Simulation summary

Formula & Symmetry & Method & Bulk elastic modulus [GPa] & experiment \\
\hline
Zr2AgAl2 & P4/mbm & PBEsol & 115 & - \\
Y2ZrIr3 & P4/mmm & PBEsol & 154 & - \\
YNbRu$_{2}$ & Fm$\bar{3}$m, #225 & r2SCAN & 180 & - \\
KLiSi$_{10}$O$_{21}$ & P2/c, #13 & r2SCAN & 41 & - \\
Ba$_{3}$SnN & P6$_{3}$/mmc, #194 & r2SCAN+rVV10 & 26 & - \\
La2TiRh3P4 & P-4m2 & r2SCAN & 141 & - \\
θ-TaN & P$\bar{6}$m2, #187 & r2SCAN & 361 & bulk modulus = 351 GPa (powder, in situ high-pressure X-ray diffraction) \\
LaAl(BO$_{3}$)$_{2}$ & R$\bar{3}$, #148 & r2SCAN & 164 & - \\
La$_{4}$Si$_{3}$ & I$\bar{4}$3d, #220 & r2SCAN & 52 & - \\
CrSiS$_{3}$ & R$\bar{3}$, #148 & r2SCAN+rVV10 & 43 & - \\
Ca$_{2}$Mn$_{2}$Ni$_{15}$ & R$\bar{3}$m, #166 & r2SCAN & 144 & - \\
LaPt$_{2}$Zn$_{4}$ & P4$_{2}$/mnm, #136 & r2SCAN & 113 & - \\